First-principles data

SrV(PO4)2 (space group C2/m) | r²SCAN+U | volume 12.7 A^3/atom
chalcopyrite cadmium germanium diphosphide, (001) biaxial strain, ε = +3% | CHGNet 0.3.0 (machine-learned potential) | volume 23.3 A^3/atom [experimental value: unstrained CdGeP2 (I-42d): volume 22.15 Å³/atom (diffraction)]
Sn3PbS3Se (space group Pmmm) | DFT (r2SCAN) | volume 25.6 A^3/atom
Zr2Pd9Bi (space group P4/mmm) | DFT (r2SCAN) | volume 16.4 A^3/atom
FePtAs6 (space group C2/m) | DFT (r2SCAN) | volume 18.5 A^3/atom
Pt3ZnPbSb (space group Cm) | SevenNet-l3i5 (machine-learned potential) | volume 20.4 A^3/atom
zinc molybdenum oxide (space group P-1) | r²SCANh | volume 14.3 A^3/atom [experimental value: volume 14.27 Å³/atom (diffraction)]
Gd2Fe12P7 (space group Pm) | DFT (r2SCAN) | volume 13.0 A^3/atom
Mg2AgGa3 (space group Pmm2) | DFT (r2SCAN) | volume 18.1 A^3/atom
Ba2LaIrO6 (space group C2/m), (001) biaxial strain, ε = -0.5% | DFT-PBEsol | volume 15.4 A^3/atom
Fr2RbScF6 (space group Fm-3m) | DFT (r2SCAN) | volume 21.1 A^3/atom
B3N2As (space group I-4m2), +0.75% [110] uniaxial strain | DFT (r2SCAN) | volume 8.2 A^3/atom
NaTl2NpTe4 (space group P2/m) | r²SCAN+rVV10 | volume 33.6 A^3/atom
FeCo4RuBe24Al4Si2 (space group P3m1) | DFT (r2SCAN) | volume 8.7 A^3/atom
Ta3Re2 (space group I4/mmm), no spin | DFT (r2SCAN) | volume 16.5 A^3/atom
TiPtTe4 (space group P-3m1) | vdW-DF2 | volume 31.1 A^3/atom
Co3MnO8 (space group P-3m1) | DFT (r2SCAN) | volume 8.8 A^3/atom
Sr2LuPO6 (space group Fm-3m) | AM05 | volume 11.7 A^3/atom
Ca3CTe (space group P-1) | DFT (r2SCAN) | volume 30.5 A^3/atom
Sr8Se5S2 (space group I4/mmm) | r²SCANh | volume 31.8 A^3/atom
Ti5In11 (space group P4mm) | PET-OMAD-S (machine-learned potential) | volume 20.0 A^3/atom
La2AsTe (space group P63/mmc) | HSE12 | volume 31.9 A^3/atom
ScWSi (space group Pnma) | DFT (r2SCAN) | volume 16.9 A^3/atom
Cu3B6O12·H2O (space group Fdd2) | r²SCAN+U | volume 7.9 A^3/atom
InOF (space group Pmmn) | optB86b-vdW | volume 13.2 A^3/atom [experimental value: InOF (Fddd): volume 12.48 Å³/atom (diffraction)]
In3SBr7 (space group P3m1) | r²SCAN+rVV10 | volume 29.1 A^3/atom
TiPtZn2 (space group P21/m) | DFT (r2SCAN) | volume 14.8 A^3/atom
NbPd14In (space group P4/mmm) | DFT (r2SCAN) | volume 15.3 A^3/atom
SnGeF6 (space group R-3) | r²SCAN+rVV10 | volume 13.9 A^3/atom
NpNi2Ge2 (space group I4/mmm) | hybrid DFT (HSE06) (remark: not the ground state) | volume 15.9 A^3/atom
Mg2Cd4Se5S (space group P1) | hybrid DFT (HSE06) | volume 27.5 A^3/atom
Ni6As (space group P4/mmm) | DFT (r2SCAN) | volume 11.7 A^3/atom